Simulation summary

InBaI3 (Pnma, #62) by an estimate of Ce³⁺'s light (r²SCAN+U ΔSCF and a learned potential's force constants) → estimated Ce³⁺ Stokes shift 0.08 eV, predicted full width at half maximum of each of the two Ce³⁺ emission sub-bands at room temperature 108 meV